crystal, symmetry, case, method, remark, result, expt.
V4WMo3O22, No. 1, -, r2SCAN, -, incompressibility 44 GPa, -
Rb6V3Br14, No. 143, -, r2SCAN+U+rVV10, -, Curie point Tc 2.4 K; mean-field ordering temperature 3.1 K; Weiss temperature θW 2.5 K; spin wave (SW) bandwidth WSW 1.6 meV; magnon stiffness 5.7 meV Å²; magnetic exchange stiffness (Aex) 0.02 pJ/m, -
Mg4CdHgTe6, No. 1, -, MACE-MPA-0 (machine-learned potential), -, formation enthalpy -0.71 eV per atom, -
Y6Mg23Sb, No. 225, -, r2SCAN, -, CIE L* 84; a* value 0.00; CIELAB b* -2; chroma C* 2, -
BaTaF7, Pa-3, "S on F's site, site 24d at 0.05 0.12 0.26, in the growth that favours it most", r2SCAN with HSE06 band edges, further charges may be stable, formation energy at the VBM for charge state +3 -7.36 eV; formation energy at the VBM for charge state +2 -3.76 eV; formation energy at the VBM for charge state +1 -1.09 eV; formation energy at the VBM for charge state 0 2.64 eV; formation energy at the VBM for charge state -1 7.50 eV, -
Ba2GeBr6, No. 14, -, r2SCAN+rVV10, -, distance to the convex hull 12 meV per atom; cohesive energy 3.81 eV per atom; mass per unit volume 4.65 g/cm³, -
HgCdTe2, No. 156, at 300 K, r2SCAN+rVV10, -, median free path ℓ of the phonons that carry heat 9.7 nm; median group velocity of heat-carrying phonons 1.2 km/s; median heat-carrier lifetime 8.6 ps, -
Rh2FeGa, No. 225, -, r2SCAN, -, magnetization 0.97 T; spin polarization ratio at the Fermi level -76 %, -
Sr2PtAuGa12, No. 139, +2% biaxial strain in the (100) plane, HSE06, -, average DOS within approximately ±0.4 eV of the Fermi level 0.247 states/eV per atom; strain energy 5.805 meV per atom; mean in-plane stress σ∥ (positive = tensile) 2.250 GPa, -
C18H10Cl2N2O4, No. 14, at 1.5 GPa, r2SCAN+rVV10, -, mean atomic volume 9.2 Å3/atom, "C18H10Cl2N2O4 (P21/c) at ambient pressure: volume = 10.73 Å³/atom (305 K, diffraction)"
YPd3Ga4, No. 123, -, r2SCAN, -, real part of the dielectric function at 633 nm -11; ε″(633 nm) 10, -
BaNiO3, No. 186, "+2.25% biaxial strain in the (0001) plane, other dimensions held", PET-MAD-S 1.6 (machine-learned potential), doubtful, strain energy 8.810 meV per atom; mean in-plane stress σ∥ (positive = tensile) 4.477 GPa, -
V2Cu3Pd3, C222, -, HSE06, not the ground state, theoretical band gap 0.00 eV, -
Zn4P6ON12 (211), No. 217, "a half-occupied layer of N termination above N and, on the other side, a half-occupied layer of N termination above 2 P", r2SCAN, -, mean surface excess energy per unit area 2.19 J/m^2; mean surface stress (fxx + fyy)/2 (tension positive) -0.9 N/m, -
Na2Sn2O5, No. 12, -, PBEsol, -, Debye temperature (elastic) 287.3 K, -
K2NiBr6, Fm-3m, -, r2SCAN+U+rVV10, -, N_3d(EF) of Ni in states/(eV·Ni atom) 0.18; N_4p(EF) of Br in states/(eV·Br atom) 0.71, -
KNb4O5F, P4/mmm, -, r2SCAN, -, width of the hyperbolic frequency range 0.36 eV; mean interband ε″ (800–2500 nm) 4.1, -
Pt9ZnSn2, P4/mmm, -, r2SCAN, -, formation enthalpy -0.39 eV per atom, -
RbYP4O12, No. 14, -, r2SCAN, -, O 2p orbital occupancy per atom 5.0; VBM-referenced center of mass of the occupied O 2p partial DOS -2.63 eV, -
CeNi4Al, No. 65, -, r2SCAN, -, Ce 5d orbital occupancy per atom 2.8; centre of gravity of the occupied Ce 5d states with respect to the Fermi energy -2.90 eV; Ce 4f orbital occupancy per atom 1.0; centre of gravity of the occupied Ce 4f states with respect to the Fermi energy -1.12 eV; Ni 3d orbital occupancy per atom 8.8; centre of gravity of the occupied Ni 3d states with respect to the Fermi energy -2.09 eV, -
Y4Rh7Ge6, Im-3m, -, the RPA on formation and cohesion (on r2SCAN's orbitals), -, E_f (RPA) -1.02 eV per atom; cohesive energy E_coh from ACFDT-RPA 5.72 eV per atom, -
Ca2Pt7ZnP3, No. 119, -, r2SCAN, -, unscreened free-carrier plasma energy ħω_p 2.44 eV; smallest principal Drude plasma energy ħω_p 1.26 eV; energy of the lowest plasmon mode 15.97 eV; negative of the ratio of the real to the imaginary part of the permittivity at 633 nm 0.19; solar absorptance αs (opaque) 42 %; daylight transmission at 10 nm thickness 24 %, -
Mn2Ge, No. 194, -1% uniaxial strain along [0001], PET-OMat-S (machine-learned potential), -, mean atomic volume 12.8 Å3/atom, -
AgSc2Se4, Fd-3m, -, r2SCAN+rVV10, -, incompressibility 65 GPa, -